Calculations on a freestanding sheet of MoS2Te2Zr (Cm) (1 monolayer) with rVV10 yield a cleavage energy Ecl of 0.5 J m-2.
Calculations on Ni6AlGe (P4/mmm) with r2SCAN yield a normalized volume derivative of the magnetic moment, (V/M)(dM/dV) of 1.30 and a bulk modulus of elasticity of 208 GPa.
Calculations on CoLaNi2 (R-3m) with r2SCAN yield an interband imaginary permittivity ε″ at 0.5 eV of 56, an interband imaginary permittivity ε″ at 0.75 eV of 43, an interband imaginary permittivity ε″ at 1 eV of 29, an interband imaginary permittivity ε″ at 1.25 eV of 28, an interband imaginary permittivity ε″ at 1.5 eV of 26 and an interband imaginary permittivity ε″ at 2 eV of 21.
With r²SCAN+rVV10, we obtain for Cs2Cd2AsP (P4mm) an arsenic 4p occupation number per atom of 4.7, a VBM-referenced center of mass of the occupied As 4p partial DOS of -1.82 eV, a phosphorus 3p occupation number per atom of 4.7 and a VBM-referenced center of mass of the occupied P 3p partial DOS of -1.89 eV.
With HSE06, we obtain for FrSe2Y (R-3m) (+1.6% [11-20] uniaxial strain, lateral dimensions fixed) a softest optical mode frequency at q = 0 (negative if unstable) of 44.66 cm^-1.
Calculations on Ag4Ba4K2Li2Po3Te9 (Pmm2) (wavelength: 633, thickness: 10) with r2SCAN yield a smallest principal plasma frequency ħω_p of 0.03 eV, an intermediate-to-maximum principal plasma frequency ratio of 0.99, an energy width ΔE of the transparent range above the lowest plasmon resonance of 0.19 eV, a R(633 nm) of 48 %, a negative of the ratio of the real to the imaginary part of the permittivity at 633 nm of 0.00 and a CIELAB lightness of 50.
Calculations on Al5Nb3O12 (P6_3/mmc) with r²SCAN+rVV10 yield a calculated energy gap of 1.5 eV.
Calculations on the (010) surface of FeVO4·H2O (P-1) (ending in H (out of OH) over O, H, O (out of OH) and Fe, from the bulk band edges) with HSE06 yield a surface EA of 4.1 eV.
Calculations on B8LiTa3 (P6/mmm) with r2SCAN yield a mean Bader atomic volume of lithium of 3.3 Å3, a mean Bader atomic volume of tantalum of 11.2 Å3 and a mean Bader atomic volume of boron of 9.2 Å3.
With r2SCAN, we obtain for strontium indate (C2) an atomic volume of 15 Å³ per atom. Measurements on SrIn2O4 (Pnma) find a volume of 13.10 Å³/atom (diffraction).
With HSE06, we obtain for O8Sr3Ta2 (C2/c) a calculated Eg^dir of 5.62 eV, a calculated band gap with SOC of 5.60 eV and a calculated lowest direct bandgap including spin-orbit interaction of 5.60 eV.
Calculations on Mn2O2Se (I4/mmm) with r2SCAN yield a Fermi-level density of states of 0.23 per eV per atom.